Crystal & Symmetry & System & lab value & Method & Remark & Result \\
\hline
MnAu3Zn4 & No. 12 & - & - & r²SCAN & - & Mn 3d projected DOS at the Fermi level (states/eV per Mn atom) 0.44; Au 5d projected DOS at the Fermi level (states/eV per Au atom) 0.067; Zn 3d projected DOS at the Fermi level (states/eV per Zn atom) 0.005 \\
WZ aluminum arsenide & - & C_As center & - & r²SCAN with HSE06 band edges & - & (0/-1) level relative to the valence band maximum 0.09 eV; (0/-1) level's depth below the conduction band minimum 2.30 eV \\
HgZn2Se3 & No. 9 & - & - & r²SCAN and r²SCAN+rVV10 & - & highest LO frequency of the IR-active modes 241 cm^-1 \\
scheelite lutetium niobate & - & - & - & GGA-PBEsol & - & formation energy -3.2 eV per atom \\
KLi2BO3 & No. 62 & electron transport & - & r²SCAN+SOC & - & absolute Seebeck coefficient S(T = 300 K) at doping level N = 1e+18 cm⁻³ -423 μV/K; absolute Seebeck coefficient S(T = 300 K) at doping level N = 1e+19 cm⁻³ -231 μV/K; absolute Seebeck coefficient S(T = 300 K) at doping level N = 1e+20 cm⁻³ -78 μV/K \\
magnesium fluoride (100) [P42/mnm] grown on Mg3NF3(100) [Pm-3m] & - & - & - & r²SCAN+rVV10 with HSE06 band edges & - & valence band offset Ev(MgF2) − Ev(Mg3NF3) -3.66 eV; conduction band offset Ec(MgF2) − Ec(Mg3NF3) 0.487 eV \\
lanthanum bismuthide (100) [Fm-3m]/InGaP2(112) [P-4m2] [zincblende (110)] Schottky contact & - & - & - & r²SCAN+rVV10 with HSE06 band edges & this method failed a lab check: a barrier's change between two metals on one substrate & Schottky barrier to the conduction band 0.76 eV; Schottky barrier to the valence band 1.02 eV \\
zircon-type ScVO4 & I41/amd & - & volume = 11.79 Å³/atom (296 K, diffraction) & r²SCAN & - & cell volume per atom 12 Å³/atom \\